Computed values

r2SCAN predicts that tetragonal Zr2Nb5C2 (P4/nmm) has a theoretical VBM–CBM gap of 0.0 eV. HSE06 gives monoclinic TlAuSe3 (C2/c) a theoretical VBM–CBM gap of 1.3 eV. HSE06 gives Ba(OH)2 (C2) a theoretical VBM–CBM gap of 6.1 eV. GW (G₀W₀@PBE) gives c-boron phosphide (-0.75% uniaxial strain along [111]) a theoretical VBM–CBM gap of 1.9 eV. In the lab, unstrained BP (F-43m) shows a band gap of 2.0 eV (300 K).